Rb2RhCl2F4 (space group No. 139) by DFT (r2SCAN) → net magnetization 0.11 μB per atom
Nb6SnAs (space group F4132) by r2SCAN+rVV10 → net magnetization 0.00 μB per atom
TiW2Al5 (space group P4/mmm), +1% uniaxial strain along [110] by HSE12s → electronic DOS in a window of about ±0.2 eV centered on the Fermi energy 0.357 states/eV per atom
PtAu2Sn2Bi2 (space group C2/m) by DFT (r2SCAN) → ρλ figure of merit along the worst transport axis 22.0 ×10⁻¹⁶ Ω m²
NbFeNiRh (space group No. 47) by DFT (r2SCAN) → ΔH_f -0.26 eV atom⁻¹
ZrCuSn (space group No. 186) by r2SCAN+D3(BJ)-ATM → electronic DOS in a window of about ±0.2 eV centered on the Fermi energy 0.409 states/eV per atom
MgV2O6 (space group C2/m), at 16 GPa by DFT (PBEsol) → mean atomic volume 9.7 Å³ per atom [expt.: MgV2O6 (C2/m) at ambient pressure: volume 11.28 Å³/atom (diffraction)]
ZnBeSi2N4 (space group No. 82) by DFT (r2SCAN) → elastic constant C11 351 GPa, elastic constant C12 145 GPa, elastic constant C13 168 GPa, elastic constant C33 365 GPa, elastic constant C44 210 GPa, elastic constant C66 190 GPa
BaZn2Si (space group No. 63) by hybrid DFT (HSE06) → polycrystalline transverse sound velocity 2.410 km s⁻¹, Debye temperature Θ_D from the average sound velocity 278.4 K
Nb5B6 (space group No. 65) by DFT (r2SCAN) → compression modulus 280 GPa
CaPd4B (space group No. 62) by DFT (r2SCAN) → electronic density of states at the Fermi level N(E_F) 0.29 per eV per atom
In2S3 (space group I41md) by a fit to the RPA's screening (on r2SCAN's bands) → range-separation parameter μ 1.16 Å⁻¹